Simulation summary

crystal  symmetry  case  theory  remark  result  lab value
Sr2Pd3Al5  Ibam  -  DFT-r2SCAN  -  density of states at the Fermi level 0.42 per eV per atom  -
(NH₄)₂C₄O₄ (ammonium squarate)  C2/m  -  r²SCAN+rVV10 shifted to the HSE06 gap  -  refractive index in the long-wavelength limit 1.64; electronic dielectric constant 2.69; RI at 589 nm 1.67; long-wavelength refractive-index anisotropy 0.372; birefringence at 589 nm 0.407; Abbe value 34  -
Sc₄MoAl₃  I4/mmm  -  PET-OMat-S (machine-learned potential)  -  E_form -0.34 eV per atom  -
InBO₃ (indium borate)  R32  -  DFT-r2SCAN  -  volume per atom 11.0 A^3/atom  InBO3 (R-3c): volume = 10.36 Å³/atom (296 K, diffraction)
Tl₃PbZn₂F₉  P3̄m1  -  DFT-r2SCAN  -  electron DOS mass m_de 2.4 mₑ; effective conduction band density of states (300 K) 9.3e+19 cm⁻³; E_CB2 − E_CB1 0.00 eV; effective mass of holes 1.3 mₑ; hole DOS mass m_dh 2.0 mₑ; valence band effective density of states N_v at room temperature 7.1e+19 cm⁻³  -
Ca₂HfWO₆  P2₁/c  -  r²SCAN+U  -  energy above the convex hull 60 meV atom⁻¹; calculated density 7.21 g cm⁻³  -
Ti₃MoN₄  R3̄m  +2% biaxial strain parallel to (0001)  DFT-r2SCAN  -  volume per atom 9.9 A^3/atom  -
Mg₂Ni₂Al  C2/c  -  DFT-r2SCAN  -  shortest Ni–Al distance 2.33 Å; shortest Mg–Ni distance 2.71 Å  -
Hf₃Ta₂Ge₃  P6₃/mcm  -  DFT-r2SCAN  -  Ta quadrupolar coupling magnitude 1251 MHz; position of the highest-frequency peak in the tantalum NQR spectrum 268 MHz; electric field gradient V_zz at Ge 5.99 ×10²¹ V/m²; EFG asymmetry (Ge) 0.33; Ge quadrupolar coupling magnitude 28.4 MHz; position of the highest-frequency peak in the germanium NQR spectrum 4.69 MHz  -
MgTaRh₂  Fm3̄m  -  DFT (LDA)  -  electronic DOS in a window of about ±0.2 eV centered on the Fermi energy 0.736 states/eV per atom; mean magnitude of the group velocity on the Fermi surface 3.194 10⁵ m/s  -
NbN  Fm-3m  -  DFT-r2SCAN  -  magnetic moment per atom 0.00 Bohr magnetons per atom  -
RbUCl₅  C2/c  -  r²SCAN+U  -  rubidium 4p occupation number per atom 6.0; centre of gravity of the occupied Rb 4p states with respect to the top of the valence band -9.52 eV; uranium 6d occupation number per atom 2.1; uranium 5f occupation number per atom 2.8; centre of gravity of the occupied U 5f states with respect to the top of the valence band -0.66 eV; chlorine 3p occupation number per atom 5.4  -
Y3Si5 on GaP(110)  -  -  r²SCAN with HSE06 band edges  this method failed a lab check: a barrier's change between two contacts on one III–V crystal; this method failed a lab check: a barrier's change between two nitrides or other such compounds on Si or Ge  Schottky barrier to the conduction band 1.20 eV; Schottky barrier to the valence band 1.04 eV  -
ThNCl (thorium nitride chloride)  P4/nmm  selenium at the chlorine position (SeCl), 1 in every 16 substituted  DFT-HSE06  -  calculated maximum bandgap in the neighbourhood of the Fermi energy 3.391 eV; calculated HOMO-LUMO gap 0.000 eV; net spin magnetization integrated over the cell 1 μ_B; highest spin moment of any atom 0.227 μ_B  undoped ThNCl (P4/nmm): band gap = 3.79 eV (UV-vis diffuse reflectance)
HfCoGa  P-62m  -  DFT-r2SCAN  -  logarithmic volume derivative of the magnetic moment 3.17; inverse volume compressibility 154 GPa  -
ZnGa₄As₄S  R3m  -  r²SCAN with spin–orbit coupling  -  VB spin splitting 0.00 meV; conduction band spin-splitting energy 0.00 meV; spin-splitting coefficient α_CB 0.11 eV Å  -
AgAu12Zn3  P4/mmm  -  DFT-r2SCAN  -  unscreened free-carrier plasma energy ħω_p 7.31 eV; lowest bare plasma energy over all polarisations 6.92 eV; plasmonic figure of merit −ε′/ε″ at 633 nm 3.0; solar absorptivity of the opaque material 21 %; visible light transmittance of a 10 nm film 53 %; width of the hyperbolic frequency range 0.00 eV  -
Nb₂FeNiSn₂  I4̄2d  temperature: 600 K  DFT-r2SCAN  -  force from third-order IFCs as % of that from second-order IFCs at classical thermal displacements 17; four-phonon share of heat-carrying phonon scattering in per cent 6; Wigner coherence term as a percentage of total κ_L 5  -
La₅NiGe₃  P6₃/mcm  -  DFT-r2SCAN  -  calculated VBM–CBM gap 0.00 eV  -
Sr₂Ce₂Ge₂O  I4/mmm  -  DFT-r2SCAN  -  E_form -1.46 eV per atom  -
InGa₅P₅Sb  P3m1  +2.4% biaxial strain parallel to (0001), zero out-of-plane strain  DFT-r2SCAN  -  lowest q = 0 optical phonon frequency ν_opt (minus sign if imaginary) 38.64 cm^-1  -
YNbNi₁₀  Pmmm  -  r²SCAN with spin–orbit coupling  -  magnetic polarization J (spin only) 0.25 T  -
Ca4AlGa3As4O4  Cm  -  MACE-MPA-0+D3(BJ) (machine-learned potential)  -  G_H 36.18 GPa; isotropic Young's modulus in the Voigt–Reuss–Hill (VRH) scheme 92.61 GPa; largest normal-mode wavenumber at the simulation cell's Brillouin-zone center 689.5 cm^-1; ΔH_mix relative to CaAlAsO (P63mc) and CaGaAsO (P63mc) 2.933 meV atom⁻¹; Hill-averaged Poisson ratio 0.280; polycrystalline longitudinal elastic wave velocity v_l 5.269 km/s  -
B in place of Si at the interface of CaF2 on Si(111)  -  1.95×10¹⁴ per cm²  DFT-r2SCAN  an idealized interface; this method failed its lab check  E_seg (from bulk Si) 0.04 eV  -